First-principles data

When CrPt3 (Pm-3m) is measured, the ordered moment is 2.88 μB (for Cr, polarized neutron diffraction). We ran LDA on tetragonal CrPt₃ (I4/mmm, no. 139) (+−+− spin arrangement) and found that its density of states within about 0.4 eV of the Fermi level is 1.069 states/eV per atom, its largest spin moment on one atom is 2.126 μB and its energy relative to the parallel start is -66.05 meV per Cr atom.
When V12Ga3Sn (Pmmm) is calculated with MS-PBEl, the density of states within about 0.4 eV of the Fermi level is 1.286 states/eV per atom.